Computed values

[r2SCAN+rVV10] RhPt₂Ni₅ (I4/mmm, #139): average volume per atom = 12.2 Å³/atom
[r2SCAN meta-GGA] Pt₇Ge (Fm3̄m, #225): average volume per atom = 15.3 Å³/atom
[r2SCAN+SOC] M-Nb₂O₅ (I4/mmm, #139), +1% axial strain in the [110] direction: average volume per atom = 14.3 Å³/atom [experiment: unstrained Nb2O5 (I4/mmm): volume 14.29 Å³/atom (diffraction)]
[PET-OMAD-S (machine-learned potential)] Pb₃ZnSe₂Te₂ (R3̄m, #166): average volume per atom = 27.9 Å³/atom
[r2SCAN+D3(BJ)] OsN₃O₃Br (P6₃mc, #186): average volume per atom = 18.7 Å³/atom
[r2SCAN meta-GGA] CuHfF₂ (P1, #1): average volume per atom = 13.0 Å³/atom
[r2SCAN meta-GGA] K₃Y₂RhO₆ (C2/m, #12): average volume per atom = 14.8 Å³/atom
[HISS] Rb₂AgRhH₆ (P3̄m1, #164): average volume per atom = 16.7 Å³/atom
[PET-OMAD-S (machine-learned potential)] NaSr4B3N6 (Im-3m): average volume per atom = 15.0 Å³/atom [experiment: volume 15.48 Å³/atom (diffraction)]
[r2SCAN meta-GGA] TiMn₂Co₅ (I4/mmm, #139): average volume per atom = 12.0 Å³/atom
[r2SCAN meta-GGA] Mg₂VN₃ (Cc, #9): average volume per atom = 9.9 Å³/atom
[r2SCAN meta-GGA] NaAlSnPbO₆ (R3, #146): average volume per atom = 11.7 Å³/atom
[r2SCAN meta-GGA] Na2EuO3 (C2/c): average volume per atom = 13.8 Å³/atom
[rev-vdW-DF2] Sb₄Te₃ (R3̄m, #166): average volume per atom = 32.3 Å³/atom
[r2SCAN+D3(BJ)] NbS₂ (C2/m, #12) (remark: doubtful: the cell's symmetry or starting geometry may have kept it from a lower structure): average volume per atom = 19.2 Å³/atom
[AM05] AuCl3 (P21/c) (remark: it relaxed far from the starting structure): average volume per atom = 69.3 Å³/atom [experiment: volume 26.81 Å³/atom (diffraction)]
[r2SCAN+rVV10] PbS₂ (P3̄m1, #164): average volume per atom = 24.3 Å³/atom
[r2SCAN meta-GGA] TaV₃O₁₀ (P4, #75): average volume per atom = 12.6 Å³/atom
[r2SCAN meta-GGA] Ni₁₂ZnSb₃ (P4/mmm, #123): average volume per atom = 12.2 Å³/atom
[r2SCAN meta-GGA] K₂YPuO₆ (Fm3̄m, #225): average volume per atom = 15.3 Å³/atom
[r2SCAN meta-GGA] LaAlGeO₅ (C2/c, #15): average volume per atom = 12.0 Å³/atom
[r2SCAN meta-GGA] La₁₆Al₁₅SbO₄₈ (R3, #146): average volume per atom = 11.2 Å³/atom
[GGA-PBEsol] Y3CS (C2): average volume per atom = 21.4 Å³/atom
[DFT-LDA] ReF₆ (P3̄1m, #162): average volume per atom = 11.4 Å³/atom